Simulation summary

Task: estimate the r²SCAN result for B1 YN.
Answer: mean static relative permittivity ε<sub>s</sub> 64.0, average polar phonon energy 69 meV and average phonon energy ⟨ħω⟩ 37 meV

Q: What does r²SCAN give for Al8SbAs7 (F-43m)?
A: The mean static relative permittivity ε<sub>s</sub> is 10.5, the average polar phonon energy is 48 meV and the average phonon energy ⟨ħω⟩ is 29 meV.

Q: What does r²SCAN give for SnZnAg<sub>2</sub>S<sub>4</sub> (I-4)?
A: The mean static relative permittivity ε<sub>s</sub> is 9.7, the average polar phonon energy is 33 meV and the average phonon energy ⟨ħω⟩ is 22 meV.

Task: estimate the r²SCAN result for ilmenite-type MgGeO<sub>3</sub>.
Answer: mean static relative permittivity ε<sub>s</sub> 10.0, average polar phonon energy 87 meV and average phonon energy ⟨ħω⟩ 53 meV
Experimentally, MgGeO3 (Pbca) has a static permittivity of 6.8 (polycrystal, microwave dielectric measurement).

Task: estimate the r²SCAN result for MgSc2Te4 (Fd-3m).
Answer: mean static relative permittivity ε<sub>s</sub> 15.0, average polar phonon energy 31 meV and average phonon energy ⟨ħω⟩ 18 meV

Q: What does r²SCAN give for WMg<sub>3</sub>N<sub>4</sub> (Pmn2<sub>1</sub>)?
A: The mean static relative permittivity ε<sub>s</sub> is 8.7, the average polar phonon energy is 85 meV and the average phonon energy ⟨ħω⟩ is 53 meV.